r2SCAN+rVV10 gives La5Ge2Se2 [Cmce] a volume of 28 Å³ per atom. DFT-LDA predicts that BaCu2O3 [Cmmm] has a volume of 14 Å³ per atom. r²SCAN predicts that Zr2As3Se [P4mm] has a volume of 20 Å³ per atom. SevenNet-0 (machine-learned potential) gives Pd3RuSi8 [Pm-3m] a volume of 16 Å³ per atom. r²SCAN predicts that La12Ru6Sn [Im-3] has a volume of 29 Å³ per atom. r²SCAN gives CsNiS2 [R-3m] a volume of 22 Å³ per atom. HSE gives Ca2RhNiZn [Imm2] (at 9 GPa) a volume of 18 Å³ per atom. r2SCAN+rVV10 gives Bi2SnSe4 [R-3m] a volume of 28 Å³ per atom. r²SCAN predicts that Fr3Ir2O6 [R-3] has a volume of 21 Å³ per atom. r2SCAN+rVV10 gives C28H24Cu2N6O12 [P-1] a volume of 9 Å³ per atom. HSE predicts that Ba2SrTi2S6 [I4/mmm] has a volume of 26 Å³ per atom. r²SCAN predicts that CsRbAg6Se4 [Cm] has a volume of 26 Å³ per atom. r²SCAN predicts that Ag8Zn [I4/mmm] has a volume of 17 Å³ per atom. DFT-LDA gives Ni2PdSn [P63/mmc] a volume of 14 Å³ per atom. r²SCAN gives Mg2NiPt [I4/mmm] a volume of 15 Å³ per atom. r²SCAN predicts that Li2TaVSe4 [P-6m2] has a volume of 18 Å³ per atom. r²SCAN gives CdHgSe2 [P-4m2] a volume of 29 Å³ per atom. r²SCAN gives Sm3Ir2Si2 [Cmcm] a volume of 21 Å³ per atom. In the lab, Sm3Ir2Si2 (Cmcm) shows a volume of 20.58 Å³/atom (diffraction). GGA-PBEsol predicts that Ga7P2N2Sb3 [R3m] has a volume of 21 Å³ per atom. r²SCAN gives Li2S2O7 [Pnma] a volume of 12 Å³ per atom. PET-OMat-S (machine-learned potential) predicts that LiVPtZn [F-43m] has a volume of 14 Å³ per atom. DFT-LDA predicts that LaNiAs [I41md] has a volume of 19 Å³ per atom. r²SCAN gives Pd4Cu5As [C2/m] a volume of 13 Å³ per atom. mBEEF predicts that TaIr5 [Cmmm] (+0.75% biaxial strain parallel to (001)) has a volume of 14 Å³ per atom. DFT-LDA predicts that CB4Cl6O [R3m] has a volume of 19 Å³ per atom. In the lab, CB4Cl6O (R3m) shows a volume of 22.69 Å³/atom (292 K, diffraction). r²SCAN predicts that Hf2Ni2Au [P4/mbm] (-3% biaxial strain parallel to (100)) has a volume of 15 Å³ per atom. r2SCAN+rVV10 predicts that C14H14CdN4S2 [P21/c] has a volume of 11 Å³ per atom. SG4 gives RbPbCl3 [R-3c] a volume of 34 Å³ per atom. AM05 gives Cu5InP [P4/mmm] a volume of 13 Å³ per atom. rVV10 gives fcc NpH2 (+1.6% biaxial strain parallel to (001)) (remark: not the ground state) a volume of 13 Å³ per atom. r²SCAN gives a disordered solid solution of Cu2ZnSi0.5Sn0.5S4 [Pmn21] a volume of 19 Å³ per atom. r²SCAN predicts that Sc2Pd3In2 [R-3m] has a volume of 19 Å³ per atom.